TiWAlC [P6̄m2, No. 187] (+1% uniaxial strain along [1-100], other dimensions held) was studied in GGA-PBEsol, where its density of electronic states g(E) within roughly 0.2 eV on either side of the Fermi level equals 0.529 states/eV per atom, its E(ε) − E(0) equals 1.313 meV/atom and its uniaxial stress (tension positive) equals 3.405 GPa. MnRhO₄ [P2₁/c, No. 14] was studied in r2SCAN+U, where its ρλ along the worst axis equals 162 ×10⁻¹⁶ Ω m² and its current spin polarisation P equals 100 %. TiVSb [I4/mmm, No. 139] was studied in r²SCAN, where its ρλ along the worst axis equals 28.7 ×10⁻¹⁶ Ω m². Within r²SCAN, Hf₃Co₃₄Ga₃₃ [P4/m, No. 83] (remark: the magnetic order is undecided) is found to have a total magnetic moment per atom of 0.00 μB per atom. Within r2SCAN+rVV10, CsGdZnS3 [Cmcm] is found to have a calculated energy gap of 3.01 eV. Experiment gives it a band gap of 3.7 eV. calcium iridate (CaIrO₃) [P2₁/m, No. 11] was studied in r²SCAN, where its total magnetic moment per atom equals 0.20 μB per atom. As measured, CaIrO3 (Cmcm) has a saturation moment per atom of 0.008 μB (polycrystal, 5 K, SQUID magnetometry). Within r²SCAN, Ca₂GaRuO₆ [P2₁/c, No. 14] is found to have a pressure coefficient of the band gap dE_g/dP of -3.6 meV/GPa, a calculated band gap volume deformation potential of 0.66 eV, a calculated direct band gap deformation potential ∂E_g,dir/∂ln V of 0.84 eV, a log-log slope of magnetic moment versus volume of 0.12 and a bulk modulus −V(∂P/∂V) of 183 GPa. Within r²SCAN, CaMg11Ag [C2/m] is found to have a hyperbolic window width of 0.00 eV and a mean imaginary dielectric constant ε₂ due to interband transitions at wavelengths of 800 to 2500 nm of 53. Within r²SCAN, Y₂Ru₅SiB₂ [P4/mbm, No. 127] is found to have an average Bader volume per Y atom of 12.5 Å3, an average Bader volume per Ru atom of 16.4 Å3, an average Bader volume per Si atom of 13.1 Å3 and an average Bader volume per B atom of 8.2 Å3. Ba6Mg23In [Fm-3m] was studied in r²SCAN, where its rigidity modulus equals 14.7 GPa, its Young's modulus equals 37.1 GPa, its negative ratio of transverse to axial strain equals 0.27, its density ρ equals 2.74 g/cc, its bulk modulus −V(∂P/∂V) equals 26.5 GPa and its universal elastic anisotropy (A_U) equals 0.00. Within r²SCAN, GaTi₈N₄ [I4/m, No. 87] is found to have an absorption cross section per unit volume of a small sphere in water from 400 to 700 nm of 15 μm²/μm³ and an absorption cross section per unit volume of a small sphere in water from 700 to 1350 nm of 5.5 μm²/μm³. ZnBeS₂ [I4̄2d, No. 122] (at 600 K) was studied in r²SCAN, where its third-order force as a percentage of the second-order force for classical thermal displacements equals 25, its four-phonon scattering as a percentage of all scattering of heat-carrying phonons equals 13 and its percentage of κ_lat carried by phonon coherences equals 2. Within r²SCAN, Mn₃Co [Immm, No. 71] is found to have a formation energy of 0.04 eV atom⁻¹. Within GGA-PBEsol, CaB₂TiO₆ [R3̄c, No. 167] is found to have a bulk modulus B of 127 GPa. H₂BOF₃·H₂O [P2₁/c, No. 14] was studied in r2SCAN+rVV10, where its H 1s PDOS per atom integrated over occupied states equals 0.4, its mean energy of the filled hydrogen 1s states measured from the valence band edge equals -6.00 eV, its B 2p PDOS per atom integrated over occupied states equals 0.8, its mean energy of the filled boron 2p states measured from the valence band edge equals -4.64 eV, its O 2p PDOS per atom integrated over occupied states equals 4.9 and its mean energy of the filled oxygen 2p states measured from the valence band edge equals -3.19 eV. Within GGA-PBEsol, RhCoInAl [F4̄3m, No. 216] (remark: without LO-TO splitting) is found to have a maximum zone-center phonon frequency (no LO-TO splitting) of 266 cm-1. GdSbSO₂ [Cm, No. 8] was studied in HSE, where its total magnetic moment per atom equals 1.40 μB per atom. Within r2SCAN shifted to the HSE06 gap, NaHfO(AsO₄) [C2/c, No. 15] is found to have a long-wavelength index of refraction of 1.77, a clamped-ion dielectric permittivity ε(∞) of 3.14, a real refractive index (589 nm) of 1.80, a long-wavelength refractive-index anisotropy of 0.117, a Δn at 589 nm of 0.127 and an Abbe's number of 46. Within r2SCAN+rVV10, MgCd₂Se₂S [Cmc2₁, No. 36] (at 300 K) is found to have a median phonon mean free path for heat conduction of 150 nm, a κ-weighted median phonon speed of 1.7 km s⁻¹ and a median relaxation time of heat-carrying phonons of 76 ps. Li2CaUF8 [I-4] was studied in r2SCAN+U, where its U magnetic moment equals 1.70 μ_B. Within r²SCAN, HgCd₆SeTe₆ [R3m, No. 160] is found to have a lowest zone-centre optic mode frequency (negative when imaginary) of 14.98 cm-1, an orientation-averaged phonon thermal conductivity at 300 K of 1.570 W m⁻¹ K⁻¹, a κ_L perpendicular to c at 300 K of 1.731 W m⁻¹ K⁻¹, a κ_L,c(300 K) of 1.247 W m⁻¹ K⁻¹ and an isotropic average of the lattice thermal conductivity tensor at 300 K in the absence of isotopic disorder of 1.583 W m⁻¹ K⁻¹. BaAlH5 [Pna21] was studied in r2SCAN shifted to the HSE06 gap, where its long-wavelength index of refraction equals 2.03, its clamped-ion dielectric permittivity ε(∞) equals 4.14, its real refractive index (589 nm) equals 2.11, its long-wavelength refractive-index anisotropy equals 0.010, its Δn at 589 nm equals 0.008 and its Abbe's number equals 19. Y4US7 [Cm] was studied in HSE, where its calculated energy gap equals 0.00 eV. A (010) slab of ordered Cd₀.₂Zn₀.₈O [Pna2₁, No. 33] was studied in r²SCAN, where its surface formation energy equals 1.08 J m⁻². TlPr₂MnTe₅ [C2/m, No. 12] was studied in r²SCAN, where its formation energy equals -1.09 eV atom⁻¹. Ca₂Pd [Pnma, No. 62] was studied in r²SCAN, where its Pd 4d PDOS per atom integrated over occupied states equals 9.7 and its occupied Pd 4d band center relative to the Fermi level equals -2.93 eV. Within r2SCAN+rVV10 with HSE06 band edges, cobalt replacing tin in ordered CdSn₀.₅Si₀.₅As₂ [I4̄, No. 82] is found to have a charge-state transition level (+1/0) referenced to the VBM of 0.09 eV, a charge-state transition level (+1/0) under the CBM of 0.82 eV, a charge-state transition level (0/-1) referenced to the VBM of 0.35 eV, a charge-state transition level (0/-1) under the CBM of 0.56 eV, a charge-state transition level (-1/-2) referenced to the VBM of 0.68 eV and a charge-state transition level (-1/-2) under the CBM of 0.23 eV. Within r²SCAN, a (110) slab of ZrTi₂C₃ [I4/mmm, No. 139] (8.9 Å film) is found to have a surface formation energy of 1.61 J m⁻². Within r²SCAN, SrPt3Sn2 [P6/mmm] is found to have a strontium 4d density of states at the Fermi energy per eV per strontium atom of 0.50, a platinum 5d density of states at the Fermi energy per eV per platinum atom of 0.68, a tin 5s density of states at the Fermi energy per eV per tin atom of 0.091 and a tin 5p density of states at the Fermi energy per eV per tin atom of 0.55. Within r2SCAN+rVV10, MgBeTe₂ [Pmn2₁, No. 31] (at 300 K) is found to have a third-order force as a percentage of the second-order force for classical thermal displacements of 19, a four-phonon scattering as a percentage of all scattering of heat-carrying phonons of 12 and a percentage of κ_lat carried by phonon coherences of 0.00. Within rev-vdW-DF2, Li2CdGeS4 [Pmn21] is found to have an atomic volume of 21.3 Å³/atom. When Li2CdGeS4 (Pmn21) is measured, the volume is 21.10 Å³/atom (296 K, diffraction). N-type carriers in beta-berlinite (aluminum orthophosphate) was studied in r2SCAN + spin-orbit coupling, where its maximum power factor per unit relaxation time (PF/τ) at 300 K equals 3.0 ×10¹⁰ W/(m K² s) and its maximum power factor per unit relaxation time (PF/τ) at 900 K equals 17 ×10¹⁰ W/(m K² s).